In experiments on GaSrGe (alloy, P6/mmm), the electron–phonon coupling constant is 0.53 (by McMillan's formula, McMillan formula from Tc and Debye temperature). hexagonal GaSrGe [#194] was studied in linear response in r²SCAN, where its EPC constant λ equals 0.74.
Experimentally, NbGe2 (P6222) has an electron–phonon coupling constant of 0.51 (by McMillan's formula from the critical temperature, from the heat capacity, on a single crystal). CrSi2-type NbGe2 was studied in linear response in r²SCAN, where its EPC constant λ equals 0.70.